First-principles data

- CrTi2SiC4 (space group P3m1): r2SCAN meta-GGA volumetric mass density 3.916 g/cm3, mean nearest-neighbour distance 1.942 angstrom, lattice parameter a 3.243 angstrom, c lattice constant 10.42 angstrom, average distance from the Cr site to its 4 nearest neighbors 1.957 angstrom
- GaSb2BAs4 (space group P3m1): r2SCAN meta-GGA frequency of the lowest Γ-point optical mode (negative values denote imaginary frequencies) -27.56 cm^-1
- Ce-Pd-In compound CePdIn (space group P-62m): r2SCAN meta-GGA bulk modulus 77.9 GPa
- Mg-Sn compound MgSn2 (space group Fddd): r2SCAN meta-GGA density of states at the Fermi level 0.43 per eV per atom
- copper chromium sulfide (Cu4CrS4) (space group I-42m): r2SCAN meta-GGA absolute value of the nuclear quadrupole coupling constant of sulfur 3.81 MHz, highest zero-field quadrupole resonance frequency of the S nuclei 1.91 MHz
- Mg4ScAg5 (space group P4/mmm): DFT (PBEsol) formation enthalpy -0.3 eV/atom
- NbW2S3Te2Se (space group Cm): rVV10 near-Fermi-level density of states (DOS, window half-width ≈ 0.2 eV) 0.403 states/eV per atom
- Bi2S6O21 (space group P-1), electrons as charge carriers: HSE06+SOC (remark: The electrons are so heavy that they may hop rather than move in bands, which the calculation assumes) thermopower at 300 K for a doping level of 1e+18 cm⁻³ -697 uV/K, thermopower at 300 K for a doping level of 1e+19 cm⁻³ -498 uV/K, thermopower at 300 K for a doping level of 1e+20 cm⁻³ -299 uV/K, thermopower at 300 K for a doping level of 1e+21 cm⁻³ -89 uV/K
- yttrium cobalt silicide (YCoSi2) (space group Cmcm): r2SCAN meta-GGA bulk modulus 133 GPa
- ordered In0.75Ga0.25As0.75Sb0.25 (space group Pm), uniaxially strained by +1.5% along [001], zero transverse strain: r2SCAN meta-GGA mean nearest-neighbour distance 2.599 angstrom, shortest bond length from Sb to its first coordination sphere 2.664 angstrom, distance from Sb to its farthest first-shell neighbor 2.783 angstrom
- Y-Ir-Ag-Ga compound Y2IrAgGa4 (space group Amm2): r2SCAN meta-GGA V/N 19 Å³/atom
- Fe-Mn-Ga compound Fe2MnGa (space group Immm): r2SCAN meta-GGA (remark: metallic, and in good metals electrons carry most of the heat) B/G 2.19, longitudinal elastic wave velocity (vl) 5.11 km s⁻¹, shear wave velocity 2.72 km s⁻¹, mean sound speed 3.04 km s⁻¹, Debye temperature (ΘD) 387 K, theoretical minimum κL 1.1 W/(m K)
- Au-Ga-Bi compound Au3Ga2Bi2 (space group C2/m): r2SCAN meta-GGA average Bader volume per Au atom 24.8 Å³, average Bader volume per Ga atom 15.8 Å³, average Bader volume per Bi atom 31.6 Å³
- Ba2CuZn2P3 (space group P63/mmc): r2SCAN meta-GGA average Bader volume per Ba atom 26.0 Å³, average Bader volume per Cu atom 16.8 Å³, average Bader volume per Zn atom 15.0 Å³, average Bader volume per P atom 27.2 Å³
- vacancy-ordered double perovskite Rb2SnCl6, uniaxially strained by -2% along [001]: RS-DDH calculated Eg^dir 5.436 eV [experimental value: unstrained Rb2SnCl6 (Fm-3m): optical gap = 4.42 eV (powder, diffuse reflectance)]
- calcium neodymium tantalum nitride (CaNd2Ta2N6) (space group I4/mmm): r2SCAN meta-GGA G 79 GPa, elastic modulus (E) 202 GPa
- lanthanum nitride (LaN) (space group I4mm): r2SCAN meta-GGA volumetric mass density 6.75 g/cm3, energy of cohesion 5.89 eV/atom [experimental value: LaN (Fm-3m): density = 6.73 g/cm³, cohesive energy = 6.26 eV per atom]
- Y-Ag-Sn compound Y3Ag4Sn4 (space group Immm), (100) slab, Y3Ag4Sn4 termination above Y3Ag4Sn4: r2SCAN meta-GGA change in distance of the outermost Y atoms from the slab midplane on relaxation -0.21 angstrom, change in distance of the outermost Ag atoms from the slab midplane on relaxation -0.07 angstrom
- C16H12NiO12 (space group P-1): r²SCAN+rVV10 electron effective mass at 20° from [1−10] 1.6 mₑ, electron effective mass at 6° from [110] 2.9 mₑ
- Sc-Co-Zn compound ScCoZn2 (space group Cmcm): r2SCAN meta-GGA mean atoms-in-molecules (AIM) charge on Sc 1.51 e, mean atoms-in-molecules (AIM) charge on Co -0.82 e, mean atoms-in-molecules (AIM) charge on Zn -0.34 e
- Tl2(C2H2O4)(C2O4) (space group P2_1/c): r²SCAN+rVV10 mean atoms-in-molecules (AIM) charge on Tl 0.86 e, mean atoms-in-molecules (AIM) charge on H 0.67 e, mean atoms-in-molecules (AIM) charge on C 1.75 e, mean atoms-in-molecules (AIM) charge on O -1.26 e
- Sr-Zn-Al compound Sr2ZnAl (space group Amm2): r²SCAN+rVV10 G 17 GPa, elastic modulus (E) 43 GPa
- zinc aluminum chromium sulfide (ZnAlCrS4) (space group Imma): r2SCAN meta-GGA E_above_hull 0.0 meV per atom, energy of cohesion 4.05 eV/atom, volumetric mass density 3.62 g/cm3
- beryllium magnesium sulfide (BeMg3S4) (space group I-42m): HSE06 hybrid DFT frequency of the lowest Γ-point optical mode (negative values denote imaginary frequencies) 140.4 cm^-1
- Mg-Rh-Pd-Au compound Mg4Rh2PdAu (space group R-3m): r2SCAN meta-GGA density of states at the Fermi level 0.18 per eV per atom
- ZnTe (space group F-43m), +6.75% shear strain between [001] and [110]: DFT-LDA (remark: doubtful) direction-averaged optical dielectric constant 9.276, long-wavelength refractive index n∞ averaged over polarisation directions 3.046 [experimental value: unstrained ZnTe (F-43m): electronic permittivity = 7.28 (300 K); unstrained ZnTe (zincblende, F-43m): refractive index = 2.71 (single crystal, at 5100 nm, wedge exit angles)]
- NaYbP2S6 (space group P-1): r2SCAN meta-GGA n(Yb 5d) per atom summed over filled states 1.8, n(Yb 4f) per atom summed over filled states 13.3, ytterbium 4f band centre (filled states only, Fermi level at zero) -1.51 eV, n(P 3p) per atom summed over filled states 2.9, n(S 3p) per atom summed over filled states 4.6, sulfur 3p band centre (filled states only, Fermi level at zero) -2.18 eV
- In4Al3NAs6 (space group R3m): r2SCAN meta-GGA lattice parameter a 4.076 angstrom, c lattice constant 70.22 angstrom, volumetric mass density 4.948 g/cm3, mean nearest-neighbour distance 2.436 angstrom, shortest bond length from As to its first coordination sphere 2.434 angstrom, distance from As to its farthest first-shell neighbor 2.657 angstrom
- Cu3CrS4 (space group P-43m): r2SCAN meta-GGA unscreened free-electron (Drude) plasma energy 1.51 eV, first (lowest) plasmon energy 0.51 eV, width of the transparent region above the plasmon frequency 0.12 eV, total solar absorptance of an opaque surface 73 %, fraction of daylight transmitted by a 10-nm-thick film 50 %, average interband contribution to Im(ε) in the 800–2500 nm range 2.5
- Sc3RhInAl2Ge2 (space group Amm2): r2SCAN meta-GGA G 73.1 GPa, elastic modulus (E) 179 GPa, ν 0.22, volumetric mass density 5.63 g/cm3, bulk modulus 108 GPa, universal anisotropic index 0.16
- Cs3RbOCl2 (space group Immm): r²SCAN+rVV10 average Bader volume per Cs atom 39.1 Å³, average Bader volume per Rb atom 27.4 Å³, average Bader volume per O atom 17.8 Å³, average Bader volume per Cl atom 41.7 Å³
- trigonal HfS2(0001)/orthorhombic GeSe(100): r²SCAN+rVV10 with HSE06 band edges VBO (HfS2 − GeSe) -1.43 eV, CBO (HfS2 − GeSe) -0.92 eV